First-principles data

HSE06 predicts that MgSiZr [P-6m2, hexagonal] (using the ZrZnSi cell parameters) has a calculated band-gap energy of 0.00 eV. HSE03 predicts that Ba2O4V [I4/mmm, tetragonal] (+3% equibiaxial strain in (100)) has a calculated band-gap energy of 1.96 eV. HSE06 predicts that InMgPt2 [I4/mmm, tetragonal] (+1.5% equibiaxial strain in (001)) has a calculated band-gap energy of 0.00 eV. r²SCAN predicts that HgLi4PdSn2 [P-4m2, tetragonal] has a calculated band-gap energy of 0.00 eV. r2SCAN+U predicts that B2CuO6Sn [P-1, triclinic] has a calculated band-gap energy of 2.33 eV. r²SCAN predicts that CuGa2Hf [Cmcm, orthorhombic] has a calculated band-gap energy of 0.00 eV. PBEsol gives EuGe2-type barium disilicide (at 0.5 GPa) a calculated band-gap energy of 0.00 eV. In the lab, BaSi2 (orthorhombic) at ambient pressure shows a band gap of 1.3 eV (polycrystal, resistivity vs temperature). HSE06 predicts that V3SeI7 [P1] has a calculated band-gap energy of 1.35 eV. HSE06 gives HfO8PbV2 [P-3m1, trigonal] a calculated band-gap energy of 4.61 eV. rev-vdW-DF2 gives the (010) surface of Mg2LaPt [Cmcm] (10.3 Å film) a calculated band-gap energy of 0.00 eV. HSE06 gives MgSe2Te3Zn4 [R3m, rhombohedral] (+1% uniaxial strain parallel to [1-100]) a calculated band-gap energy of 1.53 eV. HSE06 predicts that PbPo [Fm-3m] (remark: without spin-orbit coupling) has a calculated band-gap energy of 0.65 eV. HSE06 gives ordered K0.2Na0.8H [C2/m, monoclinic] a calculated band-gap energy of 4.50 eV. HSE06 predicts that BaLaMgO6Sb [F-43m, cubic] has a calculated band-gap energy of 5.24 eV. PBEsol predicts that Sc2Mn2Ni3Rh [Fmmm] has a calculated band-gap energy of 0.00 eV. PBEsol predicts that Co4Fe3Mn [Im-3m, cubic] has a calculated band-gap energy of 0.00 eV. HSE06 predicts that AuSrTe3Y [Cmcm, orthorhombic] has a calculated band-gap energy of 1.24 eV. HSE06 predicts that Ga3Ge3LuO14Si [C2/m, monoclinic] has a calculated band-gap energy of 3.04 eV. r²SCAN gives GaPdZr [Pnma, orthorhombic] a calculated band-gap energy of 0.00 eV. AM05 gives Cd2O3Sr [Immm, orthorhombic] (using the SrZn2O3 cell parameters) a calculated band-gap energy of 0.00 eV. HSE06 predicts that Cr2Fe3O24P6Sn [P1, triclinic] has a calculated band-gap energy of 0.94 eV. HSE06 predicts that Mn2O24P6Ti3V [P1, triclinic] has a calculated band-gap energy of 1.65 eV. HSE06 predicts that Mg2AsN3 [Cmc21] has a calculated band-gap energy of 4.10 eV. HSE06 predicts that K2Mn3Po4 [Ibam, orthorhombic] has a calculated band-gap energy of 2.03 eV. HSE06 gives ZIS (ZnIn2S4) [P2/m, monoclinic] a calculated band-gap energy of 2.77 eV. Experimentally, ZnIn2S4 (hexagonal, P63mc) has a band gap of 2.5 eV (powder, 300 K, UV-Vis diffuse reflectance). r²SCAN gives wurtzite BeSe [P63mc] (+3% shear strain between [1-100] and [11-20]) a calculated band-gap energy of 3.57 eV. In the lab, unstrained BeSe (F-43m) shows a band gap of 4.2 eV. r²SCAN gives Au2La2Pd15 [R-3m, rhombohedral] a calculated band-gap energy of 0.00 eV. HSE06 predicts that O5OsSr [Cc, monoclinic] has a calculated band-gap energy of 2.83 eV. HSE03 gives the (11-20) surface of SrAl [R-3m] (4.5 Å film) a calculated band-gap energy of 0.00 eV. HSE06 predicts that Au2Se4SiZn [Pmn2_1, orthorhombic] (-2% uniaxial strain parallel to [001]) has a calculated band-gap energy of 1.78 eV. r2SCANh predicts that hafnium trisulfide (HfS3) [P2_1/m, monoclinic] ([100]–[010] shear strain: +1.8%) has a calculated band-gap energy of 1.94 eV. Experimentally, unstrained HfS3 (ZrSe3 type, P21/m) has an optical gap of 2.8 eV (optical absorption). HSE06 gives Cd2Mg2Se3Te [C2, monoclinic] a calculated band-gap energy of 2.34 eV.